First-principles data

According to r²SCAN, K2NpF8 in I4/mmm has an electron density-of-states effective mass of 30 m_e, a conduction band effective density of states N$_{c}$ at 300 K of 4.2e+21 cm^-3, a spacing of the two lowest conduction bands in the spin channel of the CBM of 0.00 eV, an energy separation to the opposite-spin conduction band minimum of 0.75 eV, a DOS effective mass m*$_{DOS}$ (holes) of 22 m_e and an effective density of states at the valence band edge at 300 K of 2.7e+21 cm^-3. According to r2SCAN shifted to the HSE06 gap with spin–orbit coupling, Sr$_{2}$NAt in R-3m has a computed onset–gap separation (E$_{onset}$ − E$_{gap}$) of 0.49 eV, a lowest photon energy with direct absorption coefficient α$_{dir}$ ≥ 10 μm⁻¹ of 3.16 eV, a direct contribution to the absorption coefficient at 589 nm of 0.42 per μm and a limiting efficiency of a 0.5-micrometre-thick solar cell based on the direct absorption spectrum of 14.4 %. According to HSE, La$_{3}$NiGaS$_{7}$ in P6$_{3}$ has a computed E$_{g}$^dir of 3.06 eV. According to r2SCAN+rVV10 with HSE06 band edges, triclinic Te$_{3}$SeO$_{8}$(001) on top of tetragonal InGaAs$_{2}$(100) [zincblende (110)] has a barrier height for holes going from the film to the substrate of -2.33 eV and a barrier height for electrons going from the substrate to the film of 1.03 eV. According to GGA-PBEsol, ordered Mg$_{0.2}$Zn$_{0.8}$Se$_{0.2}$Te$_{0.8}$ in Imm2 has a Debye characteristic temperature from elastic data of 222.3 K. At the r²SCAN level, BaRh$_{4}$S$_{8}$ in C2/m shows an elastic constant C$_{11}$ of 159 GPa, an elastic constant C$_{12}$ of 78.4 GPa, an elastic constant C$_{13}$ of 74.8 GPa, an elastic constant C$_{22}$ of 206 GPa, an elastic constant C$_{23}$ of 60.2 GPa and an elastic constant C$_{33}$ of 178 GPa. At the r²SCAN level, Ba$_{3}$In$_{2}$O$_{5}$F$_{2}$ in I4/mmm shows a mean net atomic charge of Ba from Bader analysis of 1.59 e, a mean net atomic charge of In from Bader analysis of 1.94 e, a mean net atomic charge of O from Bader analysis of -1.38 e and a mean net atomic charge of F from Bader analysis of -0.87 e. According to r2SCAN+rVV10 with dielectric-dependent hybrid r2SCAN band edges, tetragonal AgInSe$_{2}$(110) on top of tetragonal AlInAs$_{2}$(100) [zincblende (110)] (remark: not checked against measurements) has a barrier height for holes going from the film to the substrate of -0.51 eV and a barrier height for electrons going from the substrate to the film of -1.06 eV. According to r2SCAN with HSE06's opening, a-SiO$_{2}$/largely crystalline HfO$_{2}$ with a dipole layer of mixed oxide, 50% Ce plus 50% Dy (remark: a learned potential made the glass; 4f levels left out) has a computed electronic band gap of the slab model of 2.758 eV. At the r2SCAN+U level, DyCu3Mn4O12 in Im-3 (remark: 4f levels left out) shows a computed band gap in the semiconducting spin channel of 2.46 eV. According to r²SCAN, V$_{6}$GaSi in Pm-3 has an elastic constant C$_{11}$ of 326 GPa, an elastic constant C$_{12}$ of 127 GPa and an elastic constant C$_{44}$ of 64.5 GPa. According to r²SCAN, Ca8PdAu2 in C2/m has a number of electrons in occupied 4d states per Pd atom of 9.7, an occupied Pd 4d band center relative to the Fermi level of -3.37 eV, a number of electrons in occupied 5d states per Au atom of 9.9 and an occupied Au 5d band center relative to the Fermi level of -4.95 eV. According to r2SCAN with spin–orbit coupling, ordered Sr$_{0.5}$Ca$_{0.5}$Te in R-3m has an intrinsic carrier concentration n$_{i}$ at T = 900 K of 1.5e+15 cm^-3. At the r²SCAN level, Na$_{2}$Al$_{2}$O(BO$_{3}$)$_{2}$ in P-31c (remark: has imaginary modes) shows an optical dielectric constant of 2.39, a n of 1.55, a birefringence δ of 0.078, a reflectance R (hν < E$_{g}$) of 0.046, an electronic polarizability of 11.6 Å³ per formula unit and a highest polar LO phonon frequency of 1413 cm⁻¹. According to r2SCAN with spin–orbit coupling, hole-type charge carriers in Ca$_{2}$InAlS$_{5}$ in Cmc2$_{1}$ has a thermopower at 600 K for a doping level of 1e+18 cm⁻³ of 731 μV K⁻¹, a thermopower at 600 K for a doping level of 1e+19 cm⁻³ of 532 μV K⁻¹, a thermopower at 600 K for a doping level of 1e+20 cm⁻³ of 335 μV K⁻¹ and a thermopower at 600 K for a doping level of 1e+21 cm⁻³ of 148 μV K⁻¹. At the r²SCAN level, GdY7O12 in I212121 shows a c$_{v}$ at 298 K of 0.416 kJ/(kg K). At the r2SCAN+rVV10 with HSE06 band edges level, tetragonal CoPt(101) on antifluorite Na$_{2}$Te(111) (remark: this method failed a lab check: a barrier's change between two metals on one substrate) shows an n-SBH of 0.335 eV and a p-SBH of 2.38 eV. At the r²SCAN level, neutral Cu on the Ir site ($\mathrm{Cu_{Ir}}$) (next to 8 Al, 3 Cu and 3 Ir) in IrNi$_{2}$CuAl$_{4}$ in Pmm2 (32-atom cell, chemical potentials of the pure elements) shows an energy of formation of 1.47 eV. At the r2SCAN+rVV10 shifted to the HSE06 gap level, zinc-blende MnTe shows a lowest photon energy with direct absorption coefficient α$_{dir}$ ≥ 10 μm⁻¹ of 3.29 eV, a direct contribution to the absorption coefficient at 589 nm of 0.00 per μm and a limiting efficiency of a 0.5-micrometre-thick solar cell based on the direct absorption spectrum of 3.6 %. According to r2SCAN+U, NiAu$_{2}$AlO$_{6}$ in C2/c has a Néel temperature T$_{N}$ of 24 K, a magnetic transition temperature from mean-field theory (MFT) of 41 K, a Curie–Weiss θ of -17 K, a spin-wave bandwidth of 28 meV, a maximum spin-wave velocity of 8.9 km s⁻¹ and a slowest spin-wave velocity v$_{sw}$ of 4.5 km s⁻¹. At the r²SCAN level, ScPd$_{6}$Al in P4/mmm shows a shear modulus G of 56.1 GPa, a Young modulus of 152 GPa, a Poisson's ratio of 0.35, a ρ of 9.77 g/cm3, a bulk modulus B of 170 GPa and an elastic anisotropy (universal index) of 1.7. At the HSEsol level, ZrAuGa in F-43m shows an E$_{f}$ of -0.65 eV atom⁻¹. At the r2SCAN+rVV10 with dielectric-dependent hybrid r2SCAN band edges level, P-4m2 Ga2AsP(112) [zincblende (110)] on P-4m2 AlInP2(100) [zincblende (110)], fit 4 (remark: not checked against measurements) shows a barrier height for holes going from the film to the substrate of 0.51 eV and a barrier height for electrons going from the substrate to the film of -0.02 eV. At the r2SCAN+SOC level, C15 CaAl$_{2}$ in Fd-3m shows a density of states within about 0.2 eV of the Fermi energy of 0.434 states/eV per atom. At the r2SCAN+rVV10 shifted to the HSE06 gap level, RbCrGeSe$_{3}$ in P2$_{1}$/m shows a n(589 nm) at 17° from c of 2.83, a real part of the refractive index at 589 nm with the electric field 39° off the a axis of 3.17 and a refractive index at 589 nm for light polarized along b of 4.17. At the r2SCANh level, ScOI in C2/m shows a computed smallest direct gap of 3.162 eV. According to PET-MAD, harmonic, on a structure that the potential relaxed and DFT didn't, Ba$_{2}$Ag$_{4}$O$_{3}$ in Cmcm has a lowest zone-center optical phonon frequency (MLIP, imaginary shown as negative) of 26 cm⁻¹, an ω$_{max}$(Γ) (MLIP, no LO-TO splitting) of 506 cm⁻¹, a lowest phonon frequency at cell-doubling wavevectors from a machine-learning potential (negative if imaginary) of -29 cm⁻¹, an imaginary soft-mode frequency from an ML potential (most negative value, 0 if none) of -29 cm⁻¹ and a phonon ω$_{max}$ (MLIP) of 506 cm⁻¹. According to HSE, BaZnGeO4 in P63 has a computed E$_{g}$^dir of 4.87 eV and a bandgap calculated with spin–orbit coupling (SOC) of 4.80 eV. At the SevenNet-l3i5 (machine-learned potential) level, tetragonal rutile VO$_{2}$ (uniaxial strain ε = -2.4% along [110]) (remark: doubtful: it relaxed to a cell whose proportions differ from the given one's by over 8%) shows a V/N of 10.2 Å3/atom. In experiments on unstrained VO2 (P42/mnm), the volume is 9.77 Å³/atom (diffraction). According to r2SCAN+rVV10, Pm-3m TiRe(100) on P-4m2 AlInP2(100) [zincblende (110)] (remark: this method failed a lab check: work of separation) has an interface separation energy of 3.94 J m⁻². According to r²SCAN, Sc$_{4}$ZnS$_{2}$ in Cmcm has a mean net atomic charge of Sc from Bader analysis of 1.38 e, a mean net atomic charge of Zn from Bader analysis of -2.07 e and a mean net atomic charge of S from Bader analysis of -1.73 e. According to r2SCAN+rVV10 with HSE06 band edges, Fm-3m AgCl(100) on Fd-3m Ge(100) has a barrier height for holes going from the film to the substrate of -0.892 eV and a barrier height for electrons going from the substrate to the film of 0.796 eV.